DFT results

1. AgIn<sub>2</sub>AsS<sub>2</sub> in I-4m2, tetragonal: DFT-LDA elastic constant C<sub>44</sub> 24.75 GPa, ν<sub>H</sub> 0.366, longitudinal wave velocity of the polycrystalline aggregate 4.147 km/s, polycrystalline transverse sound velocity 1.909 km/s, Debye temperature Θ<sub>D</sub> from the average sound velocity 220.6 K
2. GaVO<sub>4</sub> (gallium vanadate) in Cmcm, orthorhombic: DFT (PBEsol) average ε<sub>∞</sub> 4.442, Tr(κ<sub>L</sub>)/3 at 300 K 11.62 W m-1 K-1, mean phonon thermal conductivity κ<sub>ph</sub> at 300 K, excluding phonon-isotope scattering 11.68 W m-1 K-1, isotropically averaged refractive index n(λ → ∞) 2.108
3. Pb<sub>5</sub>Bi<sub>2</sub>S<sub>8</sub> (lead bismuth sulfide) in P-3m1, trigonal: r2SCAN+rVV10 ΔE<sub>hull</sub> 16 meV/atom, energy of cohesion 3.60 eV/atom, density ρ 7.24 g/cm^3, heat of formation with spin-orbit effects included -0.464 eV/atom
4. Sc<sub>2</sub>MgIr<sub>2</sub>Sb<sub>2</sub> (scandium magnesium iridium antimonide) in P-4m2, tetragonal: r2SCAN meta-GGA cell volume per atom 19 Å^3/atom
5. intermetallic YAu<sub>7</sub>Al<sub>5</sub> in Imm2, orthorhombic: r2SCAN meta-GGA DOS at the Fermi level (SOC included) 0.25 per eV per atom
6. intermetallic Cu<sub>3</sub>Zn<sub>7</sub> in C2/m, monoclinic: r2SCAN meta-GGA interband part of Im ε(ω) at a photon energy of 0.5 eV 13, interband part of Im ε(ω) at a photon energy of 0.75 eV 4.4, interband part of Im ε(ω) at a photon energy of 1 eV 2.9, interband part of Im ε(ω) at a photon energy of 1.25 eV 11, interband part of Im ε(ω) at a photon energy of 1.5 eV 25, interband part of Im ε(ω) at a photon energy of 2 eV 21
7. intermetallic TiIrCuAl<sub>5</sub> in P3m1, trigonal, +2% biaxial strain in the (0001) plane: MVS density of states within about 0.2 eV of the Fermi energy 0.504 states/eV per atom
8. intermetallic V<sub>2</sub>CoAl in I4/mmm, tetragonal: r2SCAN meta-GGA (remark: metallic, and in good metals electrons carry most of the heat) Pugh ratio (K/G) 1.77, longitudinal wave speed c<sub>L</sub> 7.17 km/s, shear-wave speed c<sub>s</sub> 4.07 km/s, Debye velocity 4.52 km/s, Debye temperature θ<sub>D</sub> 578 K, minimum phonon thermal conductivity 1.6 W m-1 K-1
9. CrAs (chromium arsenide) in F-43m, cubic: r2SCAN+rVV10 largest atomic magnetic moment 3.05 μB, μ<sub>0M</sub> 0.79 T, modulus of the electron spin polarization P(E<sub>F</sub>) 100 %, energy of the lowest non-ferromagnetic order relative to the ferromagnetic state 255.7 meV per magnetic atom [measured: saturation magnetisation = 0.704 T (zincblende); CrAs (orthorhombic MnP-type, Pnma): ordered moment = 1.7 μB (powder, for Cr, neutron diffraction)]
10. intermetallic ZrTiMo<sub>14</sub> in Cmmm, orthorhombic: r2SCAN meta-GGA mean net atomic charge of Zr from Bader analysis 1.14 e, mean net atomic charge of Ti from Bader analysis 1.19 e, mean net atomic charge of Mo from Bader analysis -0.17 e
11. Ba2SmSbO6 in Fm-3m, holes: r2SCAN+SOC thermopower S with 1e+18 carriers/cm³ at 300 K 755 μV/K, thermopower S with 1e+19 carriers/cm³ at 300 K 557 μV/K, thermopower S with 1e+20 carriers/cm³ at 300 K 360 μV/K, thermopower S with 1e+21 carriers/cm³ at 300 K 172 μV/K
12. Sr<sub>7</sub>Mn<sub>4</sub>O<sub>13</sub> (strontium manganese oxide) in P2<sub>1</sub>/c, monoclinic: r2SCAN+U electron DOS effective mass 8.0 m_e, effective density of states in the conduction band at 300 K 5.7e+20 cm⁻³, spacing of the two lowest conduction bands in the spin channel of the CBM 0.00 eV, effective hole mass 38 m_e, hole density-of-states effective mass 16 m_e, effective density of states in the valence band at 300 K 1.7e+21 cm⁻³